ZnSc3O (Cmcm) was studied in r²SCAN, where its ΔE_hull equals 31 meV per atom, its cohesive energy equals 4.77 eV per atom, its density of states at the Fermi level equals 0.44 per eV per atom, its bare Sommerfeld coefficient equals 5.15 mJ/(mol K²) and its calculated density equals 4.32 g/cm3.

Zn4Ni15Fe (P4/mmm) was studied in r²SCAN, where its ΔE_hull equals 16 meV per atom, its cohesive energy equals 4.13 eV per atom, its density of states at the Fermi level equals 0.62 per eV per atom, its bare Sommerfeld coefficient equals 29.4 mJ/(mol K²) and its calculated density equals 9.06 g/cm3.

WTaSeS3 (Pm) was studied in r²SCAN+rVV10, where its ΔE_hull equals 13 meV per atom, its cohesive energy equals 5.76 eV per atom, its density of states at the Fermi level equals 0.34 per eV per atom, its bare Sommerfeld coefficient equals 4.86 mJ/(mol K²), its calculated density equals 7.70 g/cm3 and its DFT+SOC formation energy equals -0.974 eV per atom.

RhSb3S8 (R-3m) was studied in r²SCAN+rVV10, where its ΔE_hull equals 70 meV per atom, its cohesive energy equals 3.53 eV per atom, its density of states at the Fermi level equals 0.46 per eV per atom, its bare Sommerfeld coefficient equals 13.0 mJ/(mol K²), its calculated density equals 4.57 g/cm3 and its DFT+SOC formation energy equals -0.286 eV per atom.

Within PBEsol+DMFT, γ-Nb4N3 (I4/mmm) (+0.75% strain applied along the [110] axis) is found to have a Sommerfeld coefficient γ of 7.854 mJ/(mol K²).

monoclinic double perovskite NbHoSr2O6 was studied in r²SCAN, where its CV at 50 K equals 42 J/(mol K), its CV at 100 K equals 102 J/(mol K), its CV at 200 K equals 172 J/(mol K), its CV at 298 K equals 205 J/(mol K), its CV at 600 K equals 236 J/(mol K) and its CV at 1000 K equals 244 J/(mol K).

Within r²SCAN, a-Fe71B19P10 (remark: a learned potential made the glass) is found to have a phonon entropy at 300 K of 2.96 k_B per atom and a zero-point energy of 50.1 meV per atom.

CuRh2La2 (Immm) was studied in r²SCAN, where its ΔE_hull equals 52 meV per atom, its cohesive energy equals 5.14 eV per atom, its density of states at the Fermi level equals 0.60 per eV per atom, its bare Sommerfeld coefficient equals 7.00 mJ/(mol K²) and its calculated density equals 8.56 g/cm3.

Within r²SCAN, TiMgY2N (P4/mmm) is found to have a ΔE_hull of 86 meV per atom, a cohesive energy of 4.67 eV per atom, a density of states at the Fermi level of 0.63 per eV per atom, a bare Sommerfeld coefficient of 7.45 mJ/(mol K²) and a calculated density of 4.28 g/cm3.

The (100) surface of IrCo2 (C2/m) (8.9 Å film) was studied in PBEsol+DMFT, where its Sommerfeld coefficient γ equals 54.24 mJ/(mol K²).

BaMnPO4F2 (P21/c) was studied in r²SCAN+U, where its CV at 50 K equals 33.3 J/(mol K), its CV at 100 K equals 78.3 J/(mol K), its CV at 200 K equals 135.0 J/(mol K), its CV at 298 K equals 164.7 J/(mol K), its CV at 600 K equals 202.5 J/(mol K) and its CV at 1000 K equals 216.0 J/(mol K).

Sc5C2Br9 (P-1) was studied in r²SCAN, harmonic, at constant volume, where its CV(298 K) from r2SCAN harmonic phonons equals 358 J/(mol K).

Within r²SCAN, Zn4B2S6O25 (P-3) is found to have a 50 K vibrational entropy of 48 J/(mol K), a 100 K vibrational entropy of 166 J/(mol K), a 200 K vibrational entropy of 400 J/(mol K), a 298 K vibrational entropy of 603 J/(mol K), a 600 K vibrational entropy of 1077 J/(mol K) and a 1000 K vibrational entropy of 1495 J/(mol K).

NiLa3N (Pnma) was studied in r²SCAN, where its ΔE_hull equals 1 meV per atom, its cohesive energy equals 4.99 eV per atom, its density of states at the Fermi level equals 0.75 per eV per atom, its bare Sommerfeld coefficient equals 8.85 mJ/(mol K²) and its calculated density equals 6.86 g/cm3.

Within r²SCAN, Ga2Ru2CaB (P4/mmm) is found to have a ΔE_hull of 0.0 meV per atom, a cohesive energy of 4.96 eV per atom, a density of states at the Fermi level of 0.34 per eV per atom, a bare Sommerfeld coefficient of 4.80 mJ/(mol K²) and a calculated density of 6.84 g/cm3.

Zn3Ti4 (P6/mmm) was studied in r²SCAN, where its ΔE_hull equals 27 meV per atom, its cohesive energy equals 3.51 eV per atom, its density of states at the Fermi level equals 0.84 per eV per atom, its bare Sommerfeld coefficient equals 13.86 mJ/(mol K²) and its calculated density equals 5.97 g/cm3.

non-crystalline 44.4TiO2-38.6ZrO2-17Nb2O5 (mol%) was studied in r²SCAN+rVV10 (remark: a learned potential made the glass), where its phonon entropy at 300 K equals 2.18 k_B per atom and its zero-point energy equals 72.2 meV per atom.

Within r²SCAN, Mg6Al7 (R-3m) is found to have a ΔE_hull of 4 meV per atom, a cohesive energy of 2.73 eV per atom, a density of states at the Fermi level of 0.37 per eV per atom, a bare Sommerfeld coefficient of 11.4 mJ/(mol K²) and a calculated density of 2.24 g/cm3.

Ag6Zn6Bi (Immm) was studied in r²SCAN, where its ΔE_hull equals 31 meV per atom, its cohesive energy equals 2.19 eV per atom, its density of states at the Fermi level equals 0.26 per eV per atom, its bare Sommerfeld coefficient equals 7.9 mJ/(mol K²), its calculated density equals 9.48 g/cm3 and its DFT+SOC formation energy equals -0.007 eV per atom.

Co2VMg (P4/mmm) was studied in PBEsol+DMFT, where its Sommerfeld coefficient γ equals 21.936 mJ/(mol K²).

Within r²SCAN+rVV10, non-crystalline 70.1SiO2-19.5K2O-10.4B2O3 (mol%) (remark: a learned potential made the glass) is found to have a phonon entropy at 300 K of 2.18 k_B per atom and a zero-point energy of 95.4 meV per atom.

Within r²SCAN+rVV10, ZrLaSb (P4/nmm) is found to have a ΔE_hull of 34 meV per atom, a cohesive energy of 5.31 eV per atom, a density of states at the Fermi level of 0.54 per eV per atom, a bare Sommerfeld coefficient of 3.81 mJ/(mol K²), a calculated density of 6.94 g/cm3 and a DFT+SOC formation energy of -0.980 eV per atom.

AlGaO3 (R32) was studied in r²SCAN, where its CV at 50 K equals 4.5 J/(mol K), its CV at 100 K equals 22.0 J/(mol K), its CV at 200 K equals 61.0 J/(mol K), its CV at 298 K equals 85.5 J/(mol K), its CV at 600 K equals 112.5 J/(mol K) and its CV at 1000 K equals 120.0 J/(mol K).

TlLi2K3F9 (P-3m1) was studied in r²SCAN, where its ΔE_hull equals 59 meV per atom, its cohesive energy equals 3.63 eV per atom, its density of states at the Fermi level equals 0.49 per eV per atom, its bare Sommerfeld coefficient equals 17.4 mJ/(mol K²), its calculated density equals 4.02 g/cm3 and its DFT+SOC formation energy equals -2.573 eV per atom.

Mo3Sb7 (Im-3m) was studied in r²SCAN, where its superconducting pairing gap equals 1.8 meV, its superconducting gap spread equals 25 %, its London penetration length equals 120 nm, its coherence length equals 12 nm, its renormalized Sommerfeld coefficient γ0(1 + λep) equals 45 mJ/(K² mol of formula units) and its sum of the spin-up and spin-down DOS at the Fermi energy equals 0.86 per eV per atom. As measured, Mo3Sb7 (Im-3m) has a Sommerfeld coefficient of 31.8 mJ/(mol K²) (in the slightly tetragonal phase below 53 K, from 2.8 to 7.7 K, by heat capacity, on a single crystal).

RuYBN (P4/nmm) was studied in r²SCAN, where its ΔE_hull equals 47 meV per atom, its cohesive energy equals 6.46 eV per atom, its density of states at the Fermi level equals 0.34 per eV per atom, its bare Sommerfeld coefficient equals 3.16 mJ/(mol K²) and its calculated density equals 7.07 g/cm3.

Na2NiV2O4F6·2H2O (P21/c) was studied in r²SCAN+U, where its 50 K vibrational entropy equals 25 J/(mol K), its 100 K vibrational entropy equals 99 J/(mol K), its 200 K vibrational entropy equals 258 J/(mol K), its 298 K vibrational entropy equals 391 J/(mol K), its 600 K vibrational entropy equals 676 J/(mol K) and its 1000 K vibrational entropy equals 911 J/(mol K).

Within r²SCAN, BiInO4 (P2/c) is found to have a 50 K vibrational entropy of 10.2 J/(mol K), a 100 K vibrational entropy of 35.4 J/(mol K), a 200 K vibrational entropy of 86.4 J/(mol K), a 298 K vibrational entropy of 129.0 J/(mol K), a 600 K vibrational entropy of 220.2 J/(mol K) and a 1000 K vibrational entropy of 294.0 J/(mol K).

Cu3NiCa3 (C2/m) was studied in r²SCAN, where its ΔE_hull equals 35 meV per atom, its cohesive energy equals 3.30 eV per atom, its density of states at the Fermi level equals 0.44 per eV per atom, its bare Sommerfeld coefficient equals 7.28 mJ/(mol K²) and its calculated density equals 4.16 g/cm3.

Ba3OsO6 (P-1) was studied in r²SCAN, where its ΔE_hull equals 26 meV per atom, its cohesive energy equals 5.49 eV per atom, its density of states at the Fermi level equals 0.25 per eV per atom, its bare Sommerfeld coefficient equals 5.9 mJ/(mol K²), its calculated density equals 6.91 g/cm3 and its DFT+SOC formation energy equals -2.371 eV per atom.

Within PET-MAD, harmonic, at constant volume, on a structure that the potential relaxed and DFT didn't, ZnPtS2 (P42/mmc) is found to have a lattice specific heat Cv at 298 K (harmonic phonons, ML potential) of 88.8 J/(mol K).

Pt4MgSc5 (P4/mmm) was studied in r²SCAN, where its ΔE_hull equals 66 meV per atom, its cohesive energy equals 5.52 eV per atom, its density of states at the Fermi level equals 0.56 per eV per atom, its bare Sommerfeld coefficient equals 13.1 mJ/(mol K²), its calculated density equals 9.20 g/cm3 and its DFT+SOC formation energy equals -1.045 eV per atom.